r²SCAN+rVV10 run on orthorhombic NbCoSe4 [Pmn2_1, No. 31] finished: ΔEf = -0.68 eV/atom
DFT-r2SCAN run on Zr6Co5Ni [Immm] finished: net magnetic moment μ = 0.33 μ_B/atom
r²SCAN with HSE06 band edges run on Ga4SiO8 [C2/m], Mn on Ga's site, site 4i at 0.46 0 0.28 (remark: further charges may be stable) finished: unpaired-spin count for q = +2 = 2, unpaired-spin count for q = +1 = 3, unpaired-spin count for q = 0 = 4, unpaired-spin count for q = -1 = 5
the RPA on formation and cohesion (on r²SCAN's orbitals) run on tetragonal Ba8As5H [I-4, No. 82] finished: cohesive energy in the random-phase approximation = 3.40 eV/atom
DFT-r2SCAN run on NdIrGe2 [Immm] finished: bulk modulus = 127 GPa
optB88-vdW run on alpha-Fe finished: spin magnetic moment of Fe = 2.20 μ_B [measured: ordered moment = 2.2 μB (for Fe, neutron scattering)]
DFT-r2SCAN run on triclinic ordered CuIn0.5Al0.5Se0.5S1.5 [P1, No. 1] (remark: signs depend on the cell's orientation) finished: electronic contribution to the Pockels coefficient r23 = 1.69 pm/V, electronic contribution to the Pockels coefficient r42 = 1.71 pm/V, electronic contribution to the Pockels coefficient r41 = -0.11 pm/V, electronic contribution to the Pockels coefficient r52 = -0.09 pm/V, electronic contribution to the Pockels coefficient r63 = -0.10 pm/V, electronic contribution to the Pockels coefficient r22 = 1.03 pm/V
DFT-r2SCAN run on tetragonal Bi4Pd4Zr3 [I-42m, No. 121] (remark: signs depend on the cell's orientation) finished: electronic contribution to the Pockels coefficient r41 = 4.16 pm/V, electronic contribution to the Pockels coefficient r63 = 4.02 pm/V
r²SCAN with HSE06 band edges run on monoclinic Mo3Bi2O12 [P2_1/c, No. 14], bismuth on the molybdenum site (BiMo), 4e (0.04, 0.61, 0.42), under optimal growth conditions for forming this defect finished: formation energy (EF = Eg/2) = 3.38 eV
DFT-HSE06 run on monoclinic CdSrNa2F6 [P2_1/c, No. 14] finished: computed Eg = 6.79 eV
DFT-r2SCAN run on rhombohedral Nb2TaC2 [R-3m, No. 166] finished: worst-axis ρ0λ = 15.4 ×10⁻¹⁶ Ω m²
DFT-r2SCAN run on triclinic TaAl2CaS6 [P-1, No. 2] finished: density = 3.44 g/cm^3, formation energy ΔEcp relative to the most competing phases = 37 meV/atom, atomisation energy per atom = 4.96 eV/atom, Fermi-level density of states = 0.09 per eV per atom